Within r²SCAN, Zn$_{3}$NiMg$_{4}$ [P4/mmm, tetragonal] is found to have a shear modulus G of 33.7 GPa, a Young's modulus E of 86.3 GPa, a Poisson's ratio (μ) of 0.28, a density ρ of 4.47 g/cm³, a bulk modulus (K) of 65.5 GPa and an A$_{U}$ of 3.8.
a (001)-oriented FeY$_{2}$C$_{2}$ surface [C2/m, monoclinic] (5.6 Å thick film) was studied in HSE12s, where its density of states within about 0.2 eV of the Fermi energy equals 0.433 states/eV per atom, its electron spin polarization in an energy window around E$_{F}$ equals 49.47 % and its largest on-site spin moment equals 2.562 μ_B.
TaAgLi$_{2}$Te$_{4}$ [P$\bar{4}$2m, tetragonal] (temperature: 300) was studied in HSE, where its HSE06 κ$_{ph}$(300 K) along the crystallographic c axis from the Peierls–Boltzmann equation equals 2.69 W/mK.
Within HSE06 + spin-orbit coupling, holes in Bi3SbO7 [P-1] is found to have a Seebeck coefficient (1e+18 cm⁻³ doping, 900 K) of 776 μV/K, a Seebeck coefficient (1e+19 cm⁻³ doping, 900 K) of 578 μV/K, a Seebeck coefficient (1e+20 cm⁻³ doping, 900 K) of 379 μV/K and a Seebeck coefficient (1e+21 cm⁻³ doping, 900 K) of 179 μV/K.
Within HISS, GaY$_{2}$Si$_{2}$ [P4/mbm, tetragonal] (remark: doubtful: the k-mesh, or the interpolation on it, may be too coarse) is found to have a density of states within about 0.2 eV of the Fermi energy of 0.293 states/eV per atom.
Within r²SCAN, Ga$_{4}$ZnPt$_{2}$ [R$\bar{3}$m, rhombohedral] is found to have a computed band gap including spin-orbit coupling of 0.00 eV.
Within r²SCAN, AlCa$_{2}$SbO$_{6}$ [C2/m, monoclinic] is found to have a cell volume per atom of 11 Å³ per atom.
Hf3TaB4 [Pm] was studied in r²SCAN, where its C$_{11}$ equals 388 GPa, its C$_{12}$ equals 111 GPa, its C$_{13}$ equals 117 GPa, its C$_{22}$ equals 502 GPa, its C$_{23}$ equals 112 GPa and its C$_{33}$ equals 450 GPa.
TbInO3 [P63cm] was studied in LDA, where its cell volume per atom equals 14 Å³ per atom. As measured, it has a volume of 14.14 Å³/atom (273 K, diffraction).
Within r²SCAN, InMg$_{2}$Si [P2$_{1}$/m, monoclinic] is found to have a plasma frequency of 5.02 eV, a r.m.s. Fermi speed of 8.71 ×10⁵ m/s, a ρλ of 18.1 ×10⁻¹⁶ Ω m², a smallest intraband plasma frequency of 4.46 eV, a largest intraband plasma frequency of 5.27 eV and a ρ$_{0λ}$ along the best axis of 16.5 ×10⁻¹⁶ Ω m².
Within r²SCAN, KO3 [I4/mcm] is found to have an average QTAIM charge of K of 0.88 e and an average QTAIM charge of O of -0.29 e.
Al$_{2}$Cs$_{2}$GeSi [P4mm, tetragonal] was studied in r²SCAN, where its principal EFG component V$_{zz}$ at the Al site equals 0.33 ×10²¹ V/m², its aluminum electric field gradient (EFG) asymmetry parameter equals 0.97, its Al quadrupolar coupling constant C$_{Q}$ (absolute value) equals 1.15 MHz, its highest pure quadrupole resonance frequency of aluminum equals 0.307 MHz, its principal EFG component V$_{zz}$ at the Ge site equals -2.89 ×10²¹ V/m² and its germanium electric field gradient (EFG) asymmetry parameter equals 0.00.
Within r²SCAN, PtCrHfO6 [P42nm] is found to have a mean Bader basin volume V$_{Bader}$ of Pt of 12.4 Å3, a mean Bader basin volume V$_{Bader}$ of Cr of 7.0 Å3, a mean Bader basin volume V$_{Bader}$ of Hf of 9.8 Å3 and a mean Bader basin volume V$_{Bader}$ of O of 11.6 Å3.
Within r2SCAN+rVV10, P-3m1 Ta2C(01-11) on P4/mmm NbIr(100), fit 3 is found to have an interface separation energy of 4.57 J/m², a minimum distance across the interface d$_{min}$ of 2.11 angstrom and a work function difference (Ta$_{2}$C minus NbIr) of 0.0454 eV.
Within r²SCAN, LaPbO$_{2}$Cl [P2$_{1}$/m, monoclinic] is found to have an average QTAIM charge of Pb of 1.31 e, an average QTAIM charge of La of 2.11 e, an average QTAIM charge of O of -1.31 e and an average QTAIM charge of Cl of -0.81 e.
Within HSE, Na$_{6}$OS$_{2}$ [P$\bar{3}$m1, trigonal] is found to have a min. optical phonon freq. at Γ (imag. as negative) of -82.98 1/cm.
δ-Al$_{3}$Pd$_{2}$ [P$\bar{3}$m1, trigonal] was studied in GGA-PBEsol (remark: without LO-TO splitting), where its top zone-centre optical mode equals 338 1/cm.
A pair made of an oxygen-site vacancy and nitrogen replacing oxygen (V$_{\mathrm{O}}$–N$_{\mathrm{O}}$) in cassiterite (SnO$_{2}$) was studied in r²SCAN, where its association energy ((N$_{\mathrm{O}}$-V$_{\mathrm{O}}$)$^{+2}$ from N$_{\mathrm{O}}^{0}$ + V$_{\mathrm{O}}^{+2}$, energy released on pairing) equals 0.38 eV and its association energy ((N$_{\mathrm{O}}$-V$_{\mathrm{O}}$)$^{+1}$ from N$_{\mathrm{O}}^{0}$ + V$_{\mathrm{O}}^{+1}$, energy released on pairing) equals 1.21 eV.
ZrGaSe [P4/nmm, tetragonal] was studied in r²SCAN (remark: metallic, and in good metals electrons carry most of the heat), where its κ$_{el}$ at 300 K from the Wiedemann–Franz relation equals 22 W/mK, its ratio of bulk modulus to shear modulus equals 2.26, its longitudinal sound velocity equals 4.98 km/s, its S-wave velocity V$_{S}$ equals 2.62 km/s, its average sound speed v$_{avg}$ equals 2.93 km/s, its Debye temperature T$_{D}$ equals 325 K and its minimum lattice thermal conductivity κ$_{min}$ equals 0.79 W/mK.
Ba vacancy in BaMg5Bi4 [P-3m1] was studied in r2SCAN+rVV10 with HSE06 band edges, where its ε(0/−1) − E$_{v}$ equals 0.01 eV, its E$_{c}$ − ε(0/−1) equals 0.58 eV, its ε(−1/−2) − E$_{v}$ equals 0.03 eV and its E$_{c}$ − ε(−1/−2) equals 0.56 eV.
RhNa$_{2}$O$_{2}$F [P$\bar{3}$m1, trigonal] was studied in r²SCAN, where its density ρ equals 5.006 g/cm³, its ⟨d$_{NN}$⟩ equals 2.170 angstrom, its unit-cell parameter a equals 3.139 angstrom, its c-axis lattice parameter equals 7.772 angstrom and its ⟨d⟩ from the Na site to its 6 NNs equals 2.312 angstrom.
Within r²SCAN, CaMgSn6 [P4/mmm] is found to have a real permittivity ε′ at 633 nm of -34 and an imaginary dielectric function ε$_{2}$(633 nm) of 18.
Within r²SCAN, Ag$_{3}$Sc$_{4}$ [I4/mmm, tetragonal] is found to have a reflectance at a wavelength of 450 nm of 48 %, a reflectance at a wavelength of 550 nm of 50 %, a reflectance at a wavelength of 633 nm of 47 % and a reflectance at a wavelength of 650 nm of 48 %.
chalcopyrite ZnGeAs$_{2}$ was studied in r²SCAN, where its ⟨ε$_{∞}$⟩ equals 13.56.